First-principles data

We ran PET-MAD-S 1.6 (machine-learned potential) on Hg2NCl (space group P6_3/mmc, No. 194) and found that its average volume per atom is 26.5 Å³/atom.
When the (010) surface of SrMgB2O5 (space group Pbca) is calculated with r²SCAN, the valence band maximum below the vacuum level is 5.93 eV.
When p-type carriers in Ca5P8 (space group C2/m, No. 12) is calculated with HSE06 with spin–orbit coupling, the thermopower S with 1e+18 carriers/cm³ at 900 K is 708 μV/K, the thermopower S with 1e+19 carriers/cm³ at 900 K is 510 μV/K, the thermopower S with 1e+20 carriers/cm³ at 900 K is 316 μV/K and the thermopower S with 1e+21 carriers/cm³ at 900 K is 144 μV/K.
When chalcopyrite MgSnAs2 is calculated with r²SCAN+rVV10 and r²SCAN, the α_e is 0.129, the binding energy of the electron polaron is 4.1 meV, the e⁻ polaron eff. mass is 0.094 m₀, the Fröhlich coupling constant α for holes is 0.252, the hole polaron stabilization energy is 8.2 meV and the average LO phonon energy is 32 meV.
When SrTiO3(110) deposited on LaFeO3(100) is calculated with r²SCAN+rVV10 with HSE06 band edges, the ΔE_v (film relative to the substrate) is -0.61 eV and the ΔE_c (film relative to the substrate) is -0.93 eV.
We ran r²SCAN on YSc3Ni4 (space group R-3m) and found that its real part of the dielectric function at 633 nm is -1.5 and its imaginary part of the relative permittivity at 633 nm is 8.3.
When the (14-50) surface of BaIrF6 (barium hexafluoroiridate(IV)) (space group R-3, No. 148) (outermost layer F (out of BaIrF2), subsurface half a plane of F, half a plane of F, BaIrF (out of BaIrF2) and 2 F, from the bulk band edges) is calculated with r²SCAN, the conduction band minimum below the vacuum level is 6.23 eV.
When BiInSe2 (space group R-3m) is calculated with PET-OMAD-S (machine-learned potential), the formation enthalpy is -0.38 eV/atom.
We ran HSE06+D3(BJ) on Ga-site Ni (Ni_Ga) in 2H β-gallium monoselenide (sublattice concentration 1/16) (remark: doubtful: it includes the strain energy of another functional's geometry) and found that its substitution energy is 1.98 eV.
When B2 nickel monoaluminide (space group Pm-3m, No. 221) is calculated with LAK, the average volume per atom is 12.1 Å³/atom. Experiment gives NiAl (Pm-3m) a volume of 11.96 Å³/atom (diffraction).
We ran GGA-PBEsol on Zr6C2N (space group P-31m) (remark: without LO-TO splitting) and found that its highest-frequency Γ mode without LO–TO splitting is 583 cm⁻¹.
When C6N6O3 (space group P6_3/m, No. 176) (at a pressure of 4 GPa) is calculated with LDA, the average volume per atom is 10.2 Å³/atom.